Simulation summary

formula	space group	system	experimental value	theory	calculated band gap [eV]
SrTiO2(TeO3)	P21/c	-	-	r2SCAN	3.13
BeHg3S4	I-42m	-0.5% biaxial strain in the (001) plane	-	HSE06	1.39
CuAl	-	(010) surface slab, around 8 Å in thickness, indices relative to the ordered structure's axes, outermost Al exchanged for In	-	HSE06	0.00
wurtzite ZnS	P63mc	on the r2SCAN structure	band gap = 3.91 eV (2H, 2 K, gap at Gamma)	HSE06 with spin-orbit coupling	3.42
Hf2Se3	P21/m	(010) surface, 3.7 Å film	-	PBEsol	0.00
zinc-blende SnC	F-43m	-	-	MS2	0.74
Cd5HgS4Se2	P-3m1	-	-	optB88-vdW	0.00
Y4Ba3O9	R3	-	band gap = 5.59 eV (powder, diffuse reflectance)	DD-RSH-CAM with spin-orbit coupling	6.42